Values from experiment

composition, source, volume of the unit cell
"Rb2Cr2O7 (P21/c, 44 atoms per cell, diffraction)", experimental, "801.5 Å³, or 18.22 Å³ per atom"
"CoF2 (rutile, P42/mnm, Z = 2, 300 K)", experimental, "70.13 Å³, or 11.69 Å³ per atom"